DFT results

| crystal | symmetry | case | experiment | method | volume [Å^3/atom] |
|---|---|---|---|---|---|
| wadsleyite (Mg2SiO4) | - | - | volume 9.63 Å³/atom (diffraction) | GGA-PBEsol | 10 |
| KZn2BO3Cl2 | R32, No. 155 | under biaxial strain of +0.75% in the (0001) plane | - | GGA-PBEsol | 21 |
| LiTaRuSi | F-43m, No. 216 | - | - | SG4 | 13 |
| Pb2Ag2SeTeF2 | P4mm, No. 99 | - | - | AM05 | 21 |
| PtCuAgSb | F-43m | - | - | vdW-DF3-opt2 | 17 |
| Y3Al4Sn2 | P-62m, No. 189 | - | - | r²SCAN | 22 |
| MgPd4Cu | C2/m, No. 12 | - | - | r²SCAN | 14 |
| ZrMoN2 | Pnma, No. 62 | - | - | r²SCANh | 11 |
| BeZnTe2 | Pmn21 | +1.2% uniaxial strain along [001] | - | r²SCAN | 26 |
| AlAsO4 | C2221, No. 20 | under biaxial strain of -1% in the (001) plane | unstrained AlAsO4 (P3121): volume 13.61 Å³/atom (173 K, diffraction) | SevenNet-l3i5 (machine-learned potential) | 16 |
| C10H12I8N2Te | C2/c | - | - | r²SCAN+rVV10 | 19 |